Crystal  Space group  System  Method  Mean atomic volume [Å3/atom]  experiment
Hf4AgC2S  #187  -  optB88-vdW  15.9  -
K6MgCl8  #225  -  DFT-r2SCAN  31.6  -
Sr3GeO5  #215  at 5 GPa  DFT-HSE06  15.8  -
Nb2Ir2GaBi  #122  -  DFT-r2SCAN  19.6  -
Li5MgAu6  #10  -  DFT-r2SCAN  15.3  -
AlCrS3  #36  -  r2SCAN+rVV10  19.3  -
AlN (aluminum nitride)  #136  +2% biaxial strain in the (110) plane  DFT-PBEsol  11.2  unstrained AlN (P63mc): volume 10.43 Å³/atom (diffraction)
ZnHgSe2  #156  -  SOGGA11  28.2  -